Calculated properties

LaRu<sub>2</sub>PN (space group Cmcm, no. 63) by r2SCAN meta-GGA → theoretical bandgap energy 0.0 eV
Ti<sub>6</sub>C<sub>5</sub> (space group C2/m, no. 12) by r2SCAN meta-GGA → theoretical bandgap energy 0.0 eV
CrAmO3 (space group Pnma) by HSE06 hybrid DFT → theoretical bandgap energy 2.8 eV
Rb<sub>2</sub>RuClBr<sub>5</sub> (space group I4mm, no. 107) by HSE06 hybrid DFT (remark: doubtful) → theoretical bandgap energy 1.6 eV
CaIn<sub>2</sub>AlH<sub>4</sub> (space group I-42m, no. 121) by r2SCAN+rVV10 → theoretical bandgap energy 0.0 eV
CdSb<sub>2</sub>Se<sub>4</sub> (space group C2/m, no. 12) by HSE06 hybrid DFT → theoretical bandgap energy 1.4 eV
Ag2Cu4Ta2TeSe7 (space group Cm) by HSE06 hybrid DFT → theoretical bandgap energy 2.1 eV
Pb3O4 (space group P42/mbc) by HSE06 hybrid DFT → theoretical bandgap energy 2.1 eV [measured: band gap = 2.1 eV (diffuse reflectance spectroscopy)]
Ag<sub>2</sub>ZnSc<sub>2</sub>S<sub>5</sub> (space group Cm, no. 8) by GW (G₀W₀@r2SCAN) → theoretical bandgap energy 2.8 eV
ZnSc<sub>2</sub>Se<sub>4</sub> (space group Fd-3m, no. 227) by HSE06 with spin-orbit coupling → theoretical bandgap energy 0.8 eV [measured: band gap = 1.33 eV (powder, band-to-band photoluminescence peak)]
1T-TiSeS (space group P3m1, no. 156) by LDA (VWN) → theoretical bandgap energy 0.0 eV
VCr<sub>4</sub>Al (space group P4/mmm, no. 123) by r2SCAN meta-GGA → theoretical bandgap energy 0.0 eV
HgTe<sub>7</sub> (space group P3<sub>1</sub>21, no. 152) by HSE06 hybrid DFT → theoretical bandgap energy 1.2 eV
Cu<sub>2</sub>Au<sub>4</sub>Zn<sub>5</sub> (space group P2/m, no. 10) by r2SCAN meta-GGA → theoretical bandgap energy 0.0 eV
In<sub>2</sub>SnTe (space group I-42d, no. 122) by GW (G₀W₀@HSE06) → theoretical bandgap energy 0.3 eV
TiSi<sub>2</sub>C<sub>3</sub> (space group P6<sub>3</sub>mc, no. 186), +2% [0001] uniaxial strain by HSE06 hybrid DFT → theoretical bandgap energy 1.7 eV
Zn2STe (space group P-4m2), -1.6% uniaxial strain along [001] by HSE06 hybrid DFT → theoretical bandgap energy 2.0 eV [measured: unstrained ZnS0.5Te0.5 (alloy): band gap = 2.36 eV]
CsUI<sub>6</sub> (space group R-3, no. 148) by r2SCAN+U → theoretical bandgap energy 1.1 eV
Cs<sub>2</sub>Ce<sub>2</sub>ScS<sub>6</sub> (space group C2/m, no. 12) by r2SCAN+rVV10 → theoretical bandgap energy 0.0 eV
Pt<sub>3</sub>Rh (space group Pm-3m, no. 221), at a pressure of 4 GPa by HSE12s+SOC → theoretical bandgap energy 0.0 eV
B3 magnesium monosulfide by DD-r2SCANH → theoretical bandgap energy 5.7 eV
Be<sub>2</sub>BO<sub>3</sub>H (space group R-3c, no. 167), biaxially strained by -3% in the (0001) plane by r2SCAN meta-GGA → theoretical bandgap energy 6.8 eV
calcium dihydride (space group Fm-3m, no. 225) by DFT-LDA → theoretical bandgap energy 0.0 eV
tetragonal mercury monoxide by PBEsol+D3(BJ) → theoretical bandgap energy 0.0 eV [measured: HgO (Pnma): band gap = 2.19 eV (powder, photoconductivity)]
Sn(SCN)F (space group Pnma) by r2SCAN+rVV10 → theoretical bandgap energy 3.0 eV
Na3Mn2UTe6 (sodium manganese uranium telluride) (space group C2/m, monoclinic) by HSE06 hybrid DFT → theoretical bandgap energy 0.4 eV
clinopyroxene magnesium metagermanate (space group C2/c, no. 15) by GW (G₀W₀@r2SCAN) → theoretical bandgap energy 5.5 eV [measured: MgGeO3 (Pbca): optical gap = 5.68 eV (polycrystal, 295 K, diffuse reflectance)]
NbV<sub>2</sub>Si (space group Ama2, no. 40) by optB86b-vdW → theoretical bandgap energy 0.0 eV
strontium nitride hydride (space group R-3m, no. 166) by GW (G₀W₀@r2SCAN) → theoretical bandgap energy 3.0 eV
CsAuSe<sub>2</sub>S (space group C2/c, no. 15), (001) face, slab thickness = 3.5 Å by HSE06 hybrid DFT → theoretical bandgap energy 3.0 eV
Ba<sub>2</sub>MnP<sub>2</sub>O<sub>8</sub> (space group C2/m, no. 12), biaxially strained by +1.6% in the (001) plane by HISS → theoretical bandgap energy 4.6 eV
K2TaNbO6 (space group Imm2), -1% biaxial strain in the (010) plane by DD-r2SCANH+SOC (remark: doubtful: the cell's symmetry or starting geometry may have kept it from a lower structure) → theoretical bandgap energy 3.6 eV [measured: unstrained KTa0.5Nb0.5O3 (alloy): band gap = 3.6 eV]